strontium metatantalate (100) [Pnma] on yttrium scandate (001) [Pnma]
functional: r²SCAN+rVV10 with HSE06 band edges
ΔEv (SrTa₂O₆ relative to YScO₃): -0.75 eV
ΔEc (SrTa₂O₆ relative to YScO₃): -2.25 eV

thortveitite-type Lu₂Si₂O₇
functional: LDA
computed bandgap energy: 4.52 eV
experiment: optical gap = 7.15 eV (10 K, exciton peak in synchrotron VUV luminescence excitation)

Ca₂AuN in R3̄m
functional: r²SCAN shifted to the HSE06 gap
long-wavelength refractive index: 3.15
optical permittivity ε_opt: 9.92
589 nm refractive index: 4.08
long-wavelength birefringence: 0.200
Δn(589 nm): 0.456
direct optical absorption onset E_onset at 1 μm⁻¹: 1.47 eV

Ba₃W₂O₉ in R3̄c
functional: r2SCAN
n-type DOS effective mass: 9.7 m_0
Nc at 300 K: 7.6e+20 cm⁻³
gap to the next-higher conduction band: 0.00 eV
hole effective mass mh*: 5.1 m_0
density-of-states mass md* for holes: 4.7 m_0
NV (300 K): 2.6e+20 cm⁻³

CaZnGeSe₄ in I4̄
functional: PBEsol
ΔEf: -0.79 eV per atom

In₆Sn in R3̄
functional: r2SCAN
first-neighbor distance r(In–In): 3.07 Å
first-neighbor distance r(Sn–Sn): 3.07 Å

Mo3Al4 in I4/mmm, on the lattice of Cr3Al4
functional: TASK
density of electronic states g(E) within roughly 0.2 eV on either side of the Fermi level: 0.540 states/eV per atom

Fe₃Ni₅ in P4/mmm, at 9 GPa
functional: PBEsol+DMFT
maximum long-time d-shell magnetic moment in the paramagnetic phase: 2.086 μ_B
largest instantaneous d-shell magnetic moment: 2.507 μ_B

CrPd6Au2 in C2/m
functional: PBEsol+DMFT
maximum long-time d-shell magnetic moment in the paramagnetic phase: 4.223 μ_B
largest instantaneous d-shell magnetic moment: 4.327 μ_B

B₄NP₂As in Pmm2
functional: r2SCAN
volume per atom: 10.6 Å³/atom

KPO3 in P21/c, N on O's site, site 4e at 0.16 0.04 0.14, in the growth that favours it most
functional: r²SCAN with HSE06 band edges
defect formation energy at the valence band maximum (q = +1): 1.42 eV
defect formation energy at the valence band maximum (q = 0): 1.84 eV
defect formation energy at the valence band maximum (q = -1): 4.67 eV

MgZrZn₆ in Amm2
functional: r2SCAN
first-neighbor distance r(Zn–Zn): 2.61 Å
Zr–Zn nearest-neighbor distance: 2.80 Å
Mg–Zn nearest-neighbor distance: 2.81 Å